Computed values

Experiment gives PbBr2 (Pnma) a standard entropy of 161.5 J/(mol K) (298.15 K, evaluated compilation). Within self-consistent phonons (a learned potential corrected by PBEsol, on DFT's structure as the potential relaxed it when warm), PbBr2 [P42/mnm] (temperature: 300) is found to have a vibrational entropy at 300 K by SCPH in a potential corrected to PBEsol of 168.9 J/(mol K).
Within a learned potential, harmonic, on a structure that the potential relaxed and DFT didn't, Ti2W5Tc [P4/mmm] is found to have an ω_upper/ω_lower of the lowest phonon gap (MLIP, 1 if none) of 1, a MLIP zero-point energy E_ZPE of 34.0 meV/atom and a vibrational entropy at 298 K from a machine-learning potential of 242.4 J/(mol K).
AgHg3SbO6 [R-3c] was studied in r2SCAN, harmonic, where its entropy of lattice vibrations at 298 K at the r2SCAN level equals 340 J/(mol K), its r2SCAN minimum phonon frequency ω_min over cell-doubling modes (< 0 if imaginary) equals 20 cm-1, its highest Γ-point phonon frequency without LO-TO splitting (r2SCAN) equals 677 cm-1, its r2SCAN phonon frequency averaged over all modes equals 280 cm-1, its ZPVE (r²SCAN) equals 52.0 meV/atom and its largest-magnitude imaginary frequency in the r2SCAN phonon spectrum (shown as negative, 0 if none) equals 0 cm-1.
In the lab, HfC (Fm-3m) shows a linear thermal expansion coefficient of 6.6 10⁻⁶/K (mean), a heat capacity of 37.4 J/(mol K) (B1) and a standard entropy of 41.21 J/(mol K) (298 K). rock-salt HfC [Fm3̄m] was studied in PET-OMAD-S (machine-learned potential), where its mean linear thermal expansivity at room temperature equals 6.658 10⁻⁶/K, its Gruneisen gamma at room temperature equals 1.746, its heat capacity at constant pressure (300 K) equals 38.76 J/(mol K) and its S_298.15 equals 41.58 J/(mol K).